| crystal | symmetry | system | method | mean atomic volume [Å³ per atom] | lab value |
|---|---|---|---|---|---|
| YSrBaSbO6 | F-43m, cubic | - | DFT-r2SCAN | 14.7 | - |
| Y-Pd-Ag compound YPdAg4 | R3m, rhombohedral | - | r2SCAN+SOC | 18.9 | - |
| Na2BrF8 | C2/m, monoclinic | - | DFT-r2SCAN | 14.0 | - |
| Rb4TeI7 | C2/m, monoclinic | - | r2SCAN+rVV10 | 48.0 | - |
| lithium hexafluoroplumbate(IV) | P-31m, trigonal | - | PBE0 | 11.5 | - |
| Bi2CaBaO4I2 | Amm2, orthorhombic | (001) plane strained biaxially by +1% | DFT-r2SCAN | 23.9 | - |
| barium iridium oxide (Ba3IrO6) | R-3, rhombohedral | - | DFT-r2SCAN | 17.7 | - |
| Pd-Au-Al compound Pd3Au2Al | Cmmm, orthorhombic | (001) plane strained biaxially by -3% | DFT-PBEsol | 15.0 | - |
| Hf4GePN2 | P-6m2 | - | PET-MAD-S 1.6 (machine-learned potential) | 14.9 | - |
| SrGeTe3 | P2_1/c, monoclinic | - | r2SCAN+rVV10 | 36.0 | - |
| Ba2SrGe6 | Immm | - | DFT-r2SCAN | 30.6 | - |
| La-Ru-Zn-Cd compound La6Ru6ZnCd2 | Immm, orthorhombic | - | DFT-PBEsol | 21.7 | - |
| C20H12N4NiS8 | P-1, triclinic | under 2 GPa pressure | rVV10 | 11.3 | C20H12N4NiS8 (P-1) at ambient pressure: volume 13.13 Å³/atom (293 K, diffraction) |
| palladium telluride (Pd5Te3) | C222_1, orthorhombic | - | r2SCAN+rVV10 | 20.8 | - |
| Mn-Pd compound Mn2Pd | Fd-3m, cubic | - | DFT-r2SCAN | 14.7 | - |
| AcBaPSe | R3m, rhombohedral | - | r2SCAN+rVV10 | 33.6 | - |
| D022 Pd3Nb | - | (001) plane strained biaxially by +1.2% | SCAN | 15.3 | unstrained Pd3Nb (I4/mmm): volume 15.01 Å³/atom (diffraction) |
| ScTi2Co3 | P4/mmm | - | MACE-MPA-0 (machine-learned potential) | 13.9 | - |
| V-Mo-Cr compound V4Mo5Cr | P4/mmm, tetragonal | - | DFT-r2SCAN | 14.1 | - |
| dilithium peroxide | P-6m2, hexagonal | - | DFT-HSE06 | 8.2 | LiO (P63/mmc): volume 8.47 Å³/atom (diffraction) |
| AlB2N3 | Cm, monoclinic | under 8 GPa pressure | r2SCAN+rVV10 | 8.2 | - |
| calcium cobalt germanide (CaCoGe) | P4/nmm, tetragonal | under 6 GPa pressure | AM05 | 17.0 | - |
| bismuth hafnium titanium oxide (BiHf16Ti5O44) | P1, triclinic | - | DFT-r2SCAN | 11.1 | - |
| Ruddlesden–Popper Ta2SrK2O7 | - | - | DFT-r2SCAN | 14.4 | volume 14.42 Å³/atom (diffraction) |
| magnesium indium carbide (Mg2InC) | P2_1/m, monoclinic | - | DFT-r2SCAN | 20.1 | - |
| W-Mo compound WMo2 | P4/mmm, tetragonal | - | MS2 | 15.6 | - |
| hcp zinc metal | P6_3/mmc, hexagonal | - | DFT-PBEsol | 14.2 | volume 15.21 Å³/atom (diffraction) |
| AlFeNa2Si4O12 | C2, monoclinic | - | r2SCAN+U | 10.4 | - |
| gadolinium ruthenium silicide (Gd3Ru4Si12) | Cmce, orthorhombic | - | DFT-r2SCAN | 16.1 | - |
| barium palladium silicide (Ba2Pd3Si5) | Ibam, orthorhombic | - | DFT-r2SCAN | 19.9 | - |
| strontium beryllium nitride (Sr2BeN2) | I4/mmm, tetragonal | - | revTPSS | 17.3 | - |
| yttrium copper zinc phosphide (YCuZnP2) | P3m1, trigonal | - | DFT-r2SCAN | 17.7 | - |